Simulation summary

Calculations on monoclinic Cu6La with r2SCAN meta-GGA yield a stiffness coefficient c44 of 39.4 GPa, a stiffness coefficient c66 of 30.5 GPa and a stiffness coefficient c46 of -3.0 GPa.
With evGW@r2SCAN, we obtain for BaO6PtW [P312, trigonal] a calculated bandgap energy of 3.96 eV.
Calculations on Hg3BeS4 [I-42m] with HSE06+SOC yield a S_undoped(900 K) with DOS scattering of -745 μV/K.
With r2SCAN meta-GGA, we obtain for FO4Sb3 [P2/c, monoclinic] an E_f of -1.58 eV atom⁻¹.
Calculations on a substitutional tin impurity at the antimony site (SnSb) in Br2LaS2Sb [P2_1/c, monoclinic] (site 4e at 0.23 0.66 0.95) with HSE06 hybrid DFT yield a (1+/1−) transition level above the valence band of 1.05 eV and a (1+/1−) transition level below the conduction band of 1.93 eV.
Calculations on Cu3N5Sr6 [P4_2mc, tetragonal] with r2SCANh yield a volume per atom of 19.4 Å^3/atom. Measurements on it find a volume of 19.63 Å³/atom (diffraction).
Calculations on a substitutional carbon impurity at the nitrogen site (CN) in molybdenum dinitride (MoN2) [P6_3/mmc, hexagonal] with r2SCAN with HSE06 band edges yield a (0/1−) acceptor level above the valence band of 0.03 eV and a (0/1−) acceptor level below the conduction band of 1.55 eV.
With r2SCAN+SOC, we obtain for Al(OH)2I·2H2O [C2/c, monoclinic] a valence-band spin splitting of 0.00 meV, a k-linear spin-splitting coefficient of the valence band of 0.00 eV Å, an energy separation of the spin-split conduction bands of 0.00 meV and a conduction-band spin-splitting coefficient α of 0.00 eV Å.